{"compound": "cubic GdPtSb", "space_group": "No. 216", "method": "r²SCAN", "highest spin moment in any atom-centred sphere [μB]": 7.04}
{"compound": "rhombohedral BiNiO6Sc2", "space_group": "No. 146", "method": "r2SCAN+U", "highest spin moment in any atom-centred sphere [μB]": 1.69}
{"compound": "tetragonal K2NiO2", "space_group": "No. 139", "method": "r2SCAN+U", "highest spin moment in any atom-centred sphere [μB]": 1.36}
{"compound": "monoclinic Br12Cd5Mn", "space_group": "No. 12", "method": "r2SCAN+U+rVV10", "highest spin moment in any atom-centred sphere [μB]": 4.57}
{"compound": "rhombohedral BO3Yb", "space_group": "No. 167", "method": "r²SCAN", "highest spin moment in any atom-centred sphere [μB]": 0.93, "altermagnetic stabilisation energy, min E_other − min EAM [meV per magnetic atom]": -0.4}
{"compound": "monoclinic NiO8RbRu2", "space_group": "No. 12", "method": "r2SCAN+U", "highest spin moment in any atom-centred sphere [μB]": 1.57}
{"compound": "tetragonal Mn2NbPt3", "space_group": "No. 123", "method": "r²SCAN", "highest spin moment in any atom-centred sphere [μB]": 4.05}
{"compound": "monoclinic AmClH2O2", "space_group": "No. 11", "method": "r²SCAN", "highest spin moment in any atom-centred sphere [μB]": 5.52}
{"compound": "CaFeO2Cl", "space_group": "C2/m", "method": "r2SCAN+U", "highest spin moment in any atom-centred sphere [μB]": 3.81}
{"compound": "monoclinic AuO8PtS2", "space_group": "No. 12", "method": "r²SCAN", "highest spin moment in any atom-centred sphere [μB]": 0.53}
{"compound": "orthorhombic Bi2MnO8Ru", "space_group": "No. 65", "method": "r2SCAN+U", "highest spin moment in any atom-centred sphere [μB]": 3.56}
{"compound": "tetragonal Pd2RuTi3", "space_group": "No. 123", "method": "r²SCAN", "highest spin moment in any atom-centred sphere [μB]": 0.75}
{"compound": "monoclinic O2SnV", "space_group": "No. 12", "method": "r2SCAN+U", "highest spin moment in any atom-centred sphere [μB]": 1.54}
{"compound": "Ti5Zn6In", "space_group": "Immm", "method": "r²SCAN", "highest spin moment in any atom-centred sphere [μB]": 0.95}
{"compound": "triclinic CoO6Sr2Te", "space_group": "No. 2", "method": "r2SCAN+U", "highest spin moment in any atom-centred sphere [μB]": 2.61, "lab value": "CoO6Sr2Te (P21/c): ordered moment 2.15 μB (for Co, 2.9 K, neutron powder diffraction)"}
{"compound": "monoclinic Br6CaNp", "space_group": "No. 12", "method": "r2SCAN+rVV10", "highest spin moment in any atom-centred sphere [μB]": 2.96}